{"compound": "famatinite (Cu3SbS4)", "system": "uniaxial strain ε = +0.5% along [001]", "method": "r²SCAN", "electronic density of states near the Fermi level (within about 0.2 eV) [states/eV per atom]": 0.141, "E_strain [meV per atom]": 0.064, "uniaxial stress (tension positive) [GPa]": 0.238}
{"compound": "Ti3Ni2Pd", "space_group": "#123", "method": "r²SCAN", "DOS at the Fermi level [per eV per atom]": 0.79}
{"compound": "NbF", "space_group": "C2/m", "method": "r²SCAN+rVV10", "density [g/cm^3]": 5.56, "decomposition energy ΔEd (compound minus competing phases) [meV per atom]": 90, "cohesive energy of the solid [eV/atom]": 5.87, "DOS at EF [per eV per atom]": 0.41}
{"compound": "EuAl2", "space_group": "Fd-3m", "method": "r²SCAN", "avg. Im ε_inter for λ from 800 to 2500 nm": 44}
{"compound": "NaCuTiO3", "space_group": "#62", "method": "r²SCAN", "shortest Ti–O bond length [Å]": 1.80, "shortest Cu–O bond length [Å]": 1.82, "shortest Na–O bond length [Å]": 2.25}
{"compound": "D03-ordered Fe3Al", "method": "BEEF-vdW", "net magnetization [μ_B/atom]": 1.60, "measured": "saturation moment per atom = 1.3 μB"}
{"compound": "alpha-SrAl2O4", "method": "Boltzmann equation in r²SCAN", "ratio of coherence conductivity κc to total lattice thermal conductivity κL at 300 K (BTE with the r2SCAN functional) [%]": 20.46, "highest-to-lowest directional ratio of lattice thermal conductivity κl at 300 K obtained by solving the BTE with r2SCAN force constants": 1.15, "r2SCAN BTE phonon thermal conductivity κph in the direction of poorest heat conduction at 300 K [W/(m K)]": 2.51, "average frequency-normalised phonon linewidth at 300 K (Boltzmann transport, r2SCAN) [%]": 2.25, "orientationally averaged κ_lat at 300 K from r2SCAN [W/(m K)]": 2.73}
{"compound": "Cs2YbCuCl6", "space_group": "#225", "method": "r²SCAN+rVV10", "bandgap calculated with spin–orbit coupling (SOC) [eV]": 0.00}
{"compound": "Eu2O2(SO4)", "space_group": "#15", "method": "vdW-DF3-opt2", "atomic volume [Å3/atom]": 12.4, "measured": "volume = 12.36 Å³/atom (diffraction)"}
{"compound": "MgTlInCl4", "space_group": "Cm", "method": "GGA-PBEsol", "conduction-band effective mass [m_0]": 0.79}
{"compound": "BaMg3Cd2Bi4", "space_group": "P-3m1", "method": "r²SCAN+rVV10", "formation energy per atom [eV/atom]": -0.43}
{"compound": "Ce2Ir3Cu", "space_group": "#166", "method": "r²SCAN", "calculated band-gap energy [eV]": 0.00}
{"compound": "TlBiHgCl6", "space_group": "#163", "method": "r²SCAN+rVV10", "atomic volume [Å3/atom]": 31.3}
{"compound": "AlGaN2(000-1)–V3Rh interface", "method": "r²SCAN with HSE06 band edges", "remark": "this method failed its lab check", "electron injection barrier [eV]": 2.05, "hole injection barrier [eV]": 2.13}
{"compound": "Cs3TaCl7", "space_group": "P4/mbm", "method": "r²SCAN+rVV10", "electric field gradient Vzz at Ta [×10²¹ V/m²]": 29.4, "tantalum electric field gradient (EFG) asymmetry parameter": 0.06, "absolute value of the nuclear quadrupole coupling constant of tantalum [MHz]": 2253, "highest nuclear quadrupole resonance frequency of tantalum [MHz]": 483}
{"compound": "HfS2", "space_group": "#11", "system": "holes", "method": "HSE06 with spin–orbit coupling", "thermopower S with 1e+18 carriers/cm³ at 900 K [uV/K]": 716, "thermopower S with 1e+19 carriers/cm³ at 900 K [uV/K]": 518, "thermopower S with 1e+20 carriers/cm³ at 900 K [uV/K]": 325, "thermopower S with 1e+21 carriers/cm³ at 900 K [uV/K]": 160}